According to DFT-PBEsol, BiCa2NSr in P4/mmm has an elastic Debye temperature θD of 331.9 K.
According to DFT-PBEsol, Al2N3Sc in P3m1 has an elastic Debye temperature θD of 628.7 K.
At the DFT-PBEsol level, Al2CuRh in P4/mmm shows an elastic Debye temperature θD of 455.6 K.
At the DFT-PBEsol level, α-zirconium in P63/mmc shows an elastic Debye temperature θD of 257.4 K. Experiment gives it a Debye temperature of 291 K (compiled low-temperature limit).
At the PET-OMAD-S (machine-learned potential) level, Cl3FK4 in Pm-3m shows an elastic Debye temperature θD of 251.9 K.
At the DFT-PBEsol level, calcite-type AlBO3 in R-3c shows an elastic Debye temperature θD of 1044 K.
At the PET-OMAD-S (machine-learned potential) level, F3IK4 in Pm-3m shows an elastic Debye temperature θD of 230.9 K.
At the DFT-PBEsol level, CaPbS2 in P4/mmm shows an elastic Debye temperature θD of 289.4 K.